First-principles data

SevenNet-0 (machine-learned potential) run on TiNbMoAl (#216) finished: bulk modulus K = 154 GPa
r²SCAN+U run on MnO3 (P4/mmm) finished: bulk modulus K = 147 GPa
DFT (PBEsol) run on β-HgS (F-43m) finished: bulk modulus K = 60 GPa [observed: HgS (P3221): bulk modulus 19.4 GPa (powder, high-pressure X-ray diffraction to 20 GPa)]
r2SCAN meta-GGA run on InAuPdSn (#156) finished: bulk modulus K = 101 GPa
DFT (PBEsol) run on rock-salt NaBr finished: bulk modulus K = 23 GPa [observed: bulk modulus 19.9 GPa (298 K)]
MACE-MPA-0 (machine-learned potential) run on TiAgCuAl (#99) finished: bulk modulus K = 121 GPa
r2SCAN meta-GGA run on L12 LiAl3 finished: bulk modulus K = 70 GPa
r²SCAN+U run on Be2AlVO6 (P-1) finished: bulk modulus K = 190 GPa
DFT (PBEsol) run on diamond-cubic Ge (#227), at p = 1 GPa finished: bulk modulus K = 73 GPa [observed: Ge (diamond cubic, Fd-3m) at ambient pressure: bulk modulus 77 GPa]
DFT (PBEsol) run on In2GaP3 (#164) finished: bulk modulus K = 89 GPa
r²SCAN+rVV10 run on PbUTe2O8 (P21/c) finished: bulk modulus K = 43 GPa
PET-OMAD-S (machine-learned potential) run on InAl3Sb2As2 (P-4m2) finished: bulk modulus K = 54 GPa